1. hexagonal WTe2 (space group P-6m2, #187), holes: r²SCAN+SOC (remark: The undoped crystal's own electrons and holes change the coefficient by 10 μV/K or more up to 10¹⁹ per cm³ at 900 K, and the second set's often at heavier doping and lower temperature too. Those values hang on the gap, and on giving electrons and holes the same relaxation time. r2SCAN usually makes a gap too narrow) Seebeck coefficient at 600 K (doping 1e+18 per cm³) 554 μV/K, Seebeck coefficient at 600 K (doping 1e+19 per cm³) 364 μV/K, Seebeck coefficient at 600 K (doping 1e+20 per cm³) 183 μV/K, Seebeck coefficient at 600 K (doping 1e+21 per cm³) 64 μV/K
2. monoclinic Ca5N2Se2 (space group C2/m, #12): r²SCAN electron mass (at 10° from c) 0.26 m_e, electron mass (along b) 0.43 m_e, electron mass (at 10° from the normal to the bc plane) 0.50 m_e
3. hexagonal CoRu3 (space group P6_3/mmc, #194): r²SCAN calculated band gap 0.00 eV
4. orthorhombic HgPb2Sn2Te5 (space group Imm2, #44): r²SCAN+SOC (remark: doubtful: it includes the strain energy of another functional's geometry) formation energy -0.27 eV/atom
5. orthorhombic Lu3GaSe2 (space group Immm, #71): r²SCAN plasma frequency 2.93 eV, rms Fermi velocity 6.54 ×10⁵ m/s, resistivity times mean free path 38.0 ×10⁻¹⁶ Ω m², lowest plasma frequency 2.44 eV, highest plasma frequency 3.34 eV, resistivity times mean free path along best axis 29.9 ×10⁻¹⁶ Ω m²
6. triclinic ZnGa2TeS3 (space group P1, #1): HSE calculated least direct gap 2.66 eV, calculated band gap with spin-orbit coupling 2.59 eV, calculated least direct gap with spin-orbit coupling 2.59 eV
7. rhombohedral Li6UO6 (space group R-3m, #166), temperature: 300 K: r²SCAN lattice thermal conductivity 11 W/(m K), isotopically pure lattice thermal conductivity 11 W/(m K), lattice thermal conductivity in 100 nm grains 6.8 W/(m K), lattice thermal diffusivity 4.1 mm²/s, isochoric heat capacity 2.66 MJ/(m³ K), heat capacity weighted anharmonic linewidth percent of frequency 2.5
8. orthorhombic Ca3Rh2Zn3 (space group Cmcm, #63): r²SCAN mean Bader basin volume (Ca) 14.9 Å³, mean Bader basin volume (Rh) 28.1 Å³, mean Bader basin volume (Zn) 22.5 Å³
9. rhombohedral CaCu4As2 (space group R-3m, #166), +6.75% [0001]/[1-100] shear strain: HSE density of states within about 0.2 eV of the Fermi level 0.100 states/eV per atom, energy relative to the unstrained cell 5.090 meV/atom, shear stress 1.577 GPa
10. TiNiAl6 (space group C2/m), C2/m order with 83% unlike pairs: r²SCAN formation energy -0.28 eV/atom
11. MnCoGe4 (space group I4/m): r²SCAN volume 15.1 Å³/atom
12. alpha-Sn, +4.5% [001]/[110] shear strain: MACE-MPA-0 (machine-learned potential) energy relative to the unstrained cell 2.719 meV/atom, shear stress 0.539 GPa
13. tetragonal PbZrO4 (space group I4_1/a, #88), V_Pb center: r²SCAN with HSE06 band edges unpaired electrons (charge -4) 0.00
14. monoclinic Al2Si2SO5 (space group Cm, #8): HSE elastic Debye temperature 749.8 K
15. tetragonal VCr2Rh5 (space group I4/mmm, #139): r²SCAN (remark: metallic, and in good metals electrons carry most of the heat) bulk over shear modulus 1.78, longitudinal sound speed 6.07 km/s, transverse sound speed 3.44 km/s, mean sound speed 3.83 km/s, Debye temperature 478 K, minimum lattice thermal conductivity 1.3 W/(m K)
16. Mn3Pd6Bi (space group C2/m): r²SCAN density 10.58 g/cm³, energy above competing phases 43 meV/atom, cohesive energy 4.06 eV/atom, states at Fermi level 0.25 per eV per atom
17. tetragonal MnRhPdIn (space group I-4m2, #119): r²SCAN electrons per atom (filled shells, Mn 3d) 5.4, band centre from the Fermi level (filled shells, Mn 3d) -3.34 eV, electrons per atom (filled shells, Rh 4d) 8.5, band centre from the Fermi level (filled shells, Rh 4d) -2.38 eV, electrons per atom (filled shells, Pd 4d) 9.3, band centre from the Fermi level (filled shells, Pd 4d) -3.54 eV
18. orthorhombic Ni5Zn2B2 (space group Cmce, #64): r²SCAN resistivity times mean free path along worst axis 18.9 ×10⁻¹⁶ Ω m²
19. monoclinic Zr2AgGa3 (space group Cm, #8): r²SCAN states at the Fermi level 0.34 per eV per atom
20. cubic Sr3SnS4 (space group I-43m, #217): r²SCAN formation energy -1.97 eV/atom
21. orthorhombic MgCu2SiS4 (space group Pmn2_1, #31): HSE calculated smallest direct gap 3.101 eV [experiment: band gap = 3.2 eV (powder, UV/Vis/NIR diffuse reflectance)]
22. monoclinic GaCuO2 (space group C2/m, #12): r²SCANh calculated band gap 2.12 eV [experiment: GaCuO2 (Pna21): band gap = 1.47 eV (powder, diffuse reflectance absorption edge)]
23. tetragonal YNiGa3 (space group I-4m2, #119): r²SCAN wavelength (dip in reflectance) 630 nm, reflectance (dip in reflectance) 45 %
24. hexagonal Y3RuGa3Sn2 (space group P-62m, #189): r²SCAN (remark: metallic, and in good metals electrons carry most of the heat) bulk over shear modulus 1.69, longitudinal sound speed 4.51 km/s, transverse sound speed 2.59 km/s, mean sound speed 2.88 km/s, Debye temperature 306 K, minimum lattice thermal conductivity 0.69 W/(m K)
25. orthorhombic ordered HgTe0.25S0.75 (space group Pmn2_1, #31): r²SCAN+rVV10 electrons per atom (filled shells, Hg 5d) 10, band centre from the Fermi level (filled shells, Hg 5d) -6.71 eV, electrons per atom (filled shells, Te 5s) 1.9, band centre from the Fermi level (filled shells, Te 5s) -11.10 eV, electrons per atom (filled shells, Te 5p) 4.9, band centre from the Fermi level (filled shells, Te 5p) -2.16 eV
26. Bi3Te2S (space group P-3m1), holes: HSE06+SOC Seebeck coefficient at 900 K (doping 1e+21 per cm³) 35 μV/K
27. monoclinic Li4MnOF5 (space group C2/m, #12): r²SCAN+U energy above hull 74 meV/atom, density 3.08 g/cm³
28. tetragonal Pd5HgAs (space group P4/mmm, #123): PBEsol+SOC plasma energy 5.0 eV, root mean square Fermi speed 0.64 ×10⁶ m/s, coupling weighted logarithmic mean phonon energy 13 meV, coupling weighted root mean square phonon energy 16 meV, lambda times mean square phonon energy 45 meV², phonon energy below which half of lambda lies 13 meV
29. tetragonal AuInSe2 (space group P-42_1m, #113): r²SCAN+rVV10 electron mass (in the ab plane) 0.92 m_e, electron mass (along c) 1.4 m_e
30. orthorhombic ordered Mg0.75Zn0.25O (space group Cmmm, #65), V_Mg center, Wyck. 2a, frac. coords. 0 0 0: r²SCAN with HSE06 band edges unpaired electrons (charge -1) 1, unpaired electrons (charge -2) 0.00
31. amorphous Zn52In33Si15 oxide: r²SCAN (remark: a learned potential made the glass) static dielectric constant 13.036
32. non-crystalline SiO2-B2O3-P2O5 (molar ratio 68.4:19.1:12.5): r²SCAN+rVV10 (remark: a learned potential made the glass) harmonic heat capacity (100 K) 0.274 J/(g K), harmonic heat capacity (150 K) 0.423 J/(g K), harmonic heat capacity (200 K) 0.552 J/(g K), harmonic heat capacity (250 K) 0.663 J/(g K), harmonic heat capacity (300 K) 0.759 J/(g K), harmonic heat capacity (400 K) 0.909 J/(g K)